DFT results

Task: estimate the HSE06+D3 result for rutile GeO2 in P42/mnm.
Answer: calculated band gap Eg 4.04 eV
Experiment gives it a band gap of 4.68 eV (rutile, 10 K, optical absorption).

Task: estimate the HSE result for tetragonal Ag3 Ga1 La1 in I4mm, #107.
Answer: calculated band gap Eg 0.00 eV

Q: What does r²SCAN give for tetragonal Ca1 Pt2 Sc1 Zn1 in I-4m2, #119?
A: The calculated band gap Eg is 0.00 eV.

Q: What does HSE give for orthorhombic Gd1 In1 O3 in Pnma, #62?
A: The calculated band gap Eg is 4.23 eV.

Q: What does r²SCAN give for Ca6MgAg in I4/mmm?
A: The calculated band gap Eg is 0.00 eV.

Q: What does r²SCAN give for tetragonal Ge2 V1 in I4/mmm, #139?
A: The calculated band gap Eg is 0.00 eV.

Task: estimate the HSE06+D3(BJ) result for triclinic C6H4ClN3 in P-1, #2 (at 1 GPa).
Answer: calculated band gap Eg 3.68 eV

Q: What does evGW0@r²SCAN give for tetragonal H1 Na1 S1 in I4/m, #87 (+2.4% biaxial strain parallel to (001), zero out-of-plane strain)?
A: The calculated band gap Eg is 5.35 eV.

Q: What does HSE give for monoclinic ordered Ba0.5Sr0.5O2 in C2/m, #12?
A: The calculated band gap Eg is 4.70 eV.

Q: What does HSE give for a random substitutional alloy of ZnTi0.125Ge0.875O3 in R-3, #148?
A: The calculated band gap Eg is 4.58 eV.

Q: What does r²SCAN give for orthorhombic Al1 Ca1 N1 O1 in Pca2_1, #29?
A: The calculated band gap Eg is 2.75 eV.

Task: estimate the HSE result for monoclinic Ca3 Fe4 Mn4 O24 Sr5 in Cm, #8.
Answer: calculated band gap Eg 0.00 eV

Q: What does HSE give for tetragonal Ag1 Pd1 Ti8 Zn2 in I4/mmm, #139?
A: The calculated band gap Eg is 0.00 eV.

Q: What does HSE give for orthorhombic Hf1 Mg1 O3 in Pnma, #62?
A: The calculated band gap Eg is 6.09 eV.

Task: estimate the HSE result for RhNiCu2 in Fm-3m.
Answer: calculated band gap Eg 0.00 eV

Task: estimate the HSE result for tetragonal Cr1 Rh1 (110) in P4/mmm, #123 (7.4 Å thick film).
Answer: calculated band gap Eg 0.00 eV

Q: What does HISS give for monoclinic Na2 O12 Se4 Zn3 in C2/c, #15 (at the r2SCAN geometry)?
A: The calculated band gap Eg is 5.76 eV.

Q: What does r²SCAN give for wurtzite GaSb in P6_3mc, #186?
A: The calculated band gap Eg is 0.41 eV.
In the lab, GaSb (P63mc) shows a band gap of 0.84 eV (nanostructure, monochromated valence EELS onset).

Q: What does HSE give for triclinic C5H9N9O2S in P-1, #2?
A: The calculated band gap Eg is 3.69 eV.

Task: estimate the GGA-PBEsol result for monoclinic Co1 Fe1 Mn4 in P2_1/m, #11 (at the lattice parameters of FeCoNi4) (remark: doubtful).
Answer: calculated band gap Eg 0.00 eV

Q: What does HSE give for triclinic C8H18Cu3N12O6S2 in P-1, #2?
A: The calculated band gap Eg is 2.92 eV.

Q: What does HSE give for rhombohedral Al1 As1 Mg1 Se1 in R3m, #160?
A: The calculated band gap Eg is 2.74 eV.

Q: What does GW (G₀W₀@LDA) give for trigonal S2 Se1 Te1 W2 in P3m1, #156 (-3% biaxial strain parallel to (0001), zero out-of-plane strain)?
A: The calculated band gap Eg is 1.24 eV.

Task: estimate the HSE result for tetragonal PbTiO3 in P4mm.
Answer: calculated band gap Eg 3.21 eV

Task: estimate the HSE result for rhombohedral Co1 Ge1 In2 O6 in R3, #146.
Answer: calculated band gap Eg 2.50 eV

Task: estimate the HSE result for X2-type Dy2SiO5 (remark: 4f levels left out).
Answer: calculated band gap Eg 5.89 eV

Q: What does r²SCAN give for ScGe3 in Cmcm?
A: The calculated band gap Eg is 0.00 eV.

Task: estimate the HSE result for MgP2 in P43212.
Answer: calculated band gap Eg 2.15 eV

Task: estimate the r²SCAN result for tetragonal Ge2 Pd9 Sn1 in P4/mmm, #123.
Answer: calculated band gap Eg 0.00 eV

Q: What does HSE give for monoclinic Ca2 O6 V1 W1 in C2/m, #12?
A: The calculated band gap Eg is 1.16 eV.

Task: estimate the r²SCAN result for orthorhombic Ni2 Sc7 Te2 in Imm2, #44.
Answer: calculated band gap Eg 0.00 eV

Task: estimate the HSE result for rhombohedral Ag2 F12 O1 Zr3 in R-3m, #166.
Answer: calculated band gap Eg 5.13 eV